* Ba2VN3 [Cmcm]: r2SCAN meta-GGA electron effective mass for density of states calculations 0.80 m_0, effective density of states in the conduction band at 300 K 1.8e+19 cm^-3, energy of the next conduction band above the lowest one 0.70 eV, hole eff. mass 4.6 m_0, mdh* 6.0 m_0, VB effective density of states at 300 K 3.7e+20 cm^-3
* strontium calcium phosphide Sr₂CaP₂ [Ibam], Srᵢ: r²SCAN+rVV10 with HSE06 band edges (remark: further charges may be stable) no. of unpaired electrons for defect charge +2 0.00, no. of unpaired electrons for defect charge 0 2
* sodium magnesium nickel hydride Na₂Mg₂NiH₆ [Pnma], (1 1 0)-oriented surface, NaH-terminated, with NaMg₂H₂ beneath: r2SCAN meta-GGA depth of empty surface states below the conduction band minimum 0.26 eV, mean tensile surface stress (τ11 + τ22)/2 0.2 N/m
* VNi [Pm-3m]: PET-OMat-S (machine-learned potential) volume 12 Å3/atom
* antifluorite Na₂Te(110)/c-BN(110) stack: r²SCAN+rVV10 with HSE06 band edges valence band offset Ev(Na₂Te) − Ev(BN) 1.72 eV, conduction band offset Ec(Na₂Te) − Ec(BN) -1.35 eV
* Y6Sb5S [C2/m]: r²SCAN+rVV10 shortest Y–S bond length 2.95 Å, shortest Y–Sb bond length 3.04 Å
* mercury cadmium selenide HgCdSe₂ [P4̄m2]: r²SCAN+rVV10 elastic constant C11 76.8 GPa, elastic constant C12 35.6 GPa, elastic constant C13 48.8 GPa, elastic constant C33 62.7 GPa, elastic constant C44 20.2 GPa, elastic constant C66 7.2 GPa
* ytterbium mercury tin phosphide YbHgSn₂P₂ [P3̄m1]: r²SCAN+rVV10 formation energy from the elements -0.5 eV/atom
* La3In [I4/mmm]: r2SCAN meta-GGA shortest La–In bond length 3.53 Å, dNN(La–La) 3.53 Å
* iron cobalt antimonide Fe₃CoSb₄ [P2/m]: r2SCAN meta-GGA crystallographic density Dx 8.21 g cm⁻³, decomposition energy (negative if stable) 126 meV/atom, cohesive energy (E_coh) 3.56 eV/atom, Fermi-level density of states 0.57 per eV per atom
* LaPtIn [Pnma]: r2SCAN meta-GGA electric field gradient (EFG) Vzz at lanthanum nuclei 8.24 ×10²¹ V/m², La quadrupolar asymmetry parameter ηQ 0.51, absolute value of eQV_zz/h at the lanthanum nucleus 41.1 MHz, highest-frequency La NQR line 8.56 MHz, electric field gradient (EFG) Vzz at indium nuclei -7.34 ×10²¹ V/m², In quadrupolar asymmetry parameter ηQ 0.80
* Na2ZnNiF6 [P21/c]: r²SCAN+U magnetic moment per atom 0.0 μB/atom
* Ni2TiO4 [Fd-3m]: r2SCAN meta-GGA volume 10 Å3/atom
* Cd₂P₃Cl [C2/c]: r2SCAN meta-GGA volume 23 Å3/atom; vs observed: Cd2P3Cl (Cc): volume = 22.13 Å³/atom (diffraction)
* iron cobalt aluminum oxide FeCoAl₄O₈ [F4̄3m]: DFT (PBEsol) (remark: not the ground state; without LO-TO splitting) ω_max(Γ) 750 1/cm
* C12H15N3S2 [Cc]: r²SCAN+rVV10 energy above the ground-state hull 192 meV/atom, cohesive energy (E_coh) 4.66 eV/atom, crystallographic density Dx 1.44 g cm⁻³